{"formula": "Mg8RhAg2", "sg": "Immm", "xc": "r²SCAN", "L* value": 82, "a* value": -1, "colour coordinate b*": -7, "C*_ab": 7}
{"formula": "monoclinic Sc4GeSbTe2", "sg": "P2/m", "xc": "r²SCAN", "Sb 5s orbital occupancy per atom": 1.6, "occupied Sb 5s band centre relative to E_F [eV]": -10.00, "Sb 5p orbital occupancy per atom": 4.0, "occupied Sb 5p band centre relative to E_F [eV]": -3.01, "Te 5s orbital occupancy per atom": 1.7, "occupied Te 5s band centre relative to E_F [eV]": -12.37}
{"formula": "cinnabar (HgS)", "sg": "P3221", "case": "interstitial S, in the growth that favours it most", "xc": "r2SCAN+rVV10 with HSE06 band edges", "remark": "further charges may be stable", "defect formation energy at the valence band maximum (q = +2) [eV]": 0.03, "defect formation energy at the valence band maximum (q = +1) [eV]": 0.79, "defect formation energy at the valence band maximum (q = 0) [eV]": 1.38, "defect formation energy at the valence band maximum (q = -2) [eV]": 6.22}
{"formula": "LaYCu2", "sg": "Amm2", "xc": "GGA-PBEsol", "Poisson's ratio (Voigt–Reuss–Hill average)": 0.381, "aggregate compressional wave velocity V_P [km/s]": 3.560, "polycrystalline transverse sound velocity [km/s]": 1.561, "Debye temperature from elastic constants [K]": 186.5}
{"formula": "tetragonal BaCoO2", "sg": "I-42d", "xc": "r²SCAN", "maximum magnetic moment on an individual atom [μB]": 2.33, "magnetisation μ_0M [T]": 0.00, "energy gain of the FM state over the most stable alternative spin configuration [meV per magnetic atom]": -29}
{"formula": "monoclinic LuPS4", "sg": "P21/c", "xc": "r2SCAN+rVV10 and r2SCAN", "dimensionless Fröhlich coupling strength for electrons": 1.49, "stabilisation energy of the electron polaron [meV]": 47, "electron effective mass including polaronic renormalisation [m_0]": 1.2, "hole polaron coupling constant (Froehlich alpha)": 1.99, "hole polaron binding energy [meV]": 63, "polaron-renormalized hole effective mass [m_0]": 2.6}
{"formula": "NiCuP", "sg": "F-43m", "xc": "r²SCAN", "elastic stiffness C11 [GPa]": 231, "elastic stiffness C12 [GPa]": 130, "elastic stiffness C44 [GPa]": 68.0}
{"formula": "orthorhombic ordered Sr0.75Ca0.25O", "sg": "Cmmm", "case": "Sr on the Ca site, at the chemical potential limit most favorable to the defect", "xc": "r2SCAN with HSE06 band edges", "remark": "Its formation energy is below zero at every Fermi level, so either the crystal takes up this defect in bulk, or a competing phase that would limit it isn't listed", "ΔH_f (E_F = E_VBM + E_g/2) [eV]": -0.18}
{"formula": "trigonal HfSeS", "sg": "P3m1", "xc": "r2SCAN+rVV10", "a-axis lattice thermal conductivity at 300 K (r2SCAN, phonon BTE) [W/mK]": 14.50, "κ_L along b at 300 K (r2SCAN, phonon BTE) [W/mK]": 14.50, "κ_L along c at 300 K (r2SCAN-BTE) [W/mK]": 2.39, "phonon mean free path at 50% cumulative lattice thermal conductivity at 300 K (BTE, r2SCAN) [nm]": 71.9, "κ_L (avg., isotopically pure, 300 K, r2SCAN-BTE) [W/mK]": 10.55, "fractional four-phonon contribution to the inverse lifetime of heat-carrying phonons at 300 K from Boltzmann transport theory at the r2SCAN level [%]": 6.6}
{"formula": "tetragonal Y5Zn2Sb", "sg": "I4/mcm", "xc": "r²SCAN", "modulus of rigidity [GPa]": 35, "modulus of elasticity [GPa]": 89}
{"formula": "tetragonal ordered Hf0.8Zr0.2Ru", "sg": "P4/mmm", "xc": "r²SCAN", "plasma energy [eV]": 4.09, "v_F,rms [×10⁵ m/s]": 7.68, "ρ_0 × λ [×10⁻¹⁶ Ω m²]": 23.3, "lowest Drude plasma frequency [eV]": 3.88, "largest principal plasma frequency [eV]": 4.20, "ρλ product along the best axis [×10⁻¹⁶ Ω m²]": 22.2}
{"formula": "tetragonal CoIr3", "sg": "P4/mmm", "xc": "r²SCAN", "interband part of Im ε(ω) at a photon energy of 0.5 eV": 146, "interband part of Im ε(ω) at a photon energy of 0.75 eV": 93, "interband part of Im ε(ω) at a photon energy of 1 eV": 80, "interband part of Im ε(ω) at a photon energy of 1.25 eV": 59, "interband part of Im ε(ω) at a photon energy of 1.5 eV": 48, "interband part of Im ε(ω) at a photon energy of 2 eV": 36}
{"formula": "α-ZrW2O8", "xc": "r2SCAN0", "G_iso [GPa]": 34.9, "aggregate Young's modulus [GPa]": 94.4, "isotropic transverse contraction ratio": 0.352, "c11 [GPa]": 166, "c12 [GPa]": 76.6, "c13 [GPa]": 76.6, "experiment": "C11 127.6 GPa (alpha, cubic, single crystal, 300 K, pulse-echo ultrasound), C12 75.5 GPa (0 K, resonant ultrasound)"}
{"formula": "tetragonal Cd6SeTe5", "sg": "P-4m2", "xc": "Stillinger-Weber (force field)", "lowest optical phonon frequency at Γ (imaginary shown as negative) [1/cm]": 34.85}
{"formula": "monoclinic ZrGa2Al3", "sg": "C2/c", "xc": "r²SCAN", "plasma energy [eV]": 4.35, "v_F,rms [×10⁵ m/s]": 6.22, "ρ_0 × λ [×10⁻¹⁶ Ω m²]": 18.1, "lowest Drude plasma frequency [eV]": 3.75, "largest principal plasma frequency [eV]": 5.18, "ρλ product along the best axis [×10⁻¹⁶ Ω m²]": 13.8}
{"formula": "hexagonal ScCo3Si2", "sg": "P6/mmm", "xc": "r²SCAN", "Sc 3d orbital occupancy per atom": 1.9, "occupied Sc 3d band centre relative to E_F [eV]": -2.16, "Co 3d orbital occupancy per atom": 8.0, "occupied Co 3d band centre relative to E_F [eV]": -1.88, "Si 3p orbital occupancy per atom": 3.0, "occupied Si 3p band centre relative to E_F [eV]": -4.34}
{"formula": "scheelite-type NaTcO4", "sg": "I41/a", "case": "n-type conduction", "xc": "r2SCAN + SOC", "300 K Seebeck coefficient when doped to 1e+18 carriers per cubic centimeter [uV/K]": -629, "300 K Seebeck coefficient when doped to 1e+19 carriers per cubic centimeter [uV/K]": -431, "300 K Seebeck coefficient when doped to 1e+20 carriers per cubic centimeter [uV/K]": -238, "300 K Seebeck coefficient when doped to 1e+21 carriers per cubic centimeter [uV/K]": -78}
{"formula": "hexagonal ErAuIn", "sg": "P-62m", "xc": "r²SCAN", "DOS at E_F [per eV per atom]": 0.32}
{"formula": "tetragonal ordered Mg0.5Cd0.5Se", "sg": "P-4m2", "xc": "Boltzmann equation in r2SCAN+rVV10", "fractional contribution of intermode tunnelling to κ_ph at T = 300 K from the phonon Boltzmann equation in r2SCAN [%]": 0.95, "κ_L anisotropy (max/min) at 300 K from the r²SCAN phonon BTE": 1.20, "smallest eigenvalue of the κ_L tensor at 300 K (r2SCAN-BTE) [W/mK]": 6.00, "average phonon broadening relative to mode frequency at 300 K from the BTE with the r2SCAN functional [%]": 1.24, "mean phonon thermal conductivity κ_ph at 300 K calculated using r2SCAN with van der Waals corrections [W/mK]": 6.81}
{"formula": "RbTlSe5", "sg": "Cm", "xc": "r2SCAN+rVV10", "modulus of rigidity [GPa]": 11.2, "modulus of elasticity [GPa]": 29.3, "Poisson's ratio": 0.30, "mass per unit volume [g/cm³]": 5.62, "bulk modulus B [GPa]": 24.3, "elastic anisotropy (universal index)": 1.4}
{"formula": "monoclinic Se2O5", "sg": "P21/c", "xc": "r2SCAN and r2SCAN+rVV10", "max. polar LO freq. [1/cm]": 1030}
{"formula": "monoclinic BaAcAlS4", "sg": "P21/m", "xc": "r2SCAN+rVV10", "mean atomic volume [Å3/atom]": 26}
{"formula": "orthorhombic TaRuP", "sg": "Pnma", "xc": "Eliashberg theory (on r2SCAN's linear response, with PBEsol's spin-orbit correction)", "Sommerfeld coefficient γ (r2SCAN, SOC-corrected where applicable) [mJ/(mol K²)]": 1.79, "anisotropic Eliashberg Tc with the r2SCAN functional (incl. SOC correction, if any) [K]": 0.0, "electron-phonon coupling strength from r²SCAN with any correction for spin-orbit interaction": 0.25, "r2SCAN superconducting transition temperature from isotropic Eliashberg theory including any spin-orbit correction [K]": 0.0, "twice the first moment of the Eliashberg function α²F(ω) [meV²]": 148, "logarithmic average phonon frequency ω_log in r2SCAN, including any spin-orbit correction [meV]": 18.7}
{"formula": "TiCoAl2", "sg": "P4/mmm", "xc": "r²SCAN", "titanium 3d density of states at the Fermi energy per eV per titanium atom": 0.90, "cobalt 3d density of states at the Fermi energy per eV per cobalt atom": 0.42, "aluminum 3p density of states at the Fermi energy per eV per aluminum atom": 0.12}
{"formula": "monoclinic LiRhS4", "sg": "P21/c", "xc": "r²SCAN", "Li root mean square displacement (1D RMSD) at 0 K [Å]": 0.087, "Rh root mean square displacement (1D RMSD) at 0 K [Å]": 0.032, "S root mean square displacement (1D RMSD) at 0 K [Å]": 0.047}
{"formula": "orthorhombic CuCrZrSe4", "sg": "Imma", "xc": "r²SCAN", "E above hull [meV atom⁻¹]": 9, "energy of cohesion [eV per atom]": 4.33, "mass per unit volume [g/cm³]": 5.66}
{"formula": "monoclinic Hf2ZrVSe8", "sg": "P2/m", "case": "Ta atom occupying a Hf lattice site (site 1 of 2), on 1 of 4 sublattice sites", "xc": "PBEsol+DMFT", "maximum dynamically screened moment of a d shell in the paramagnetic state [μB]": 1.613, "largest instantaneous d-shell moment m_inst [μB]": 2.261}
{"formula": "Ba3CaLa2Cu6O13", "sg": "Cm", "xc": "r²SCAN", "modulus of rigidity [GPa]": 46.2, "modulus of elasticity [GPa]": 120, "Poisson's ratio": 0.30, "mass per unit volume [g/cm³]": 6.15, "bulk modulus B [GPa]": 97.1, "elastic anisotropy (universal index)": 1.2}
{"formula": "trigonal CaAg2Te2", "sg": "P-3m1", "xc": "HSE06 + SOC", "intrinsic thermopower at 900 K [uV/K]": -477}
{"formula": "Pd6Sn2Ge", "sg": "P-62m", "xc": "r²SCAN", "DOS at E_F [per eV per atom]": 0.20}
{"formula": "tetragonal PtAu4", "sg": "I4/m", "case": "under biaxial strain of +0.75% in the (100) plane", "xc": "r²SCAN", "lowest optical phonon frequency at Γ (imaginary shown as negative) [1/cm]": 74.10}
{"formula": "Mo2As2P", "sg": "Imm2", "case": "Imm2 order with 30% unlike pairs", "xc": "LDA", "computed band-gap energy [eV]": 0.0}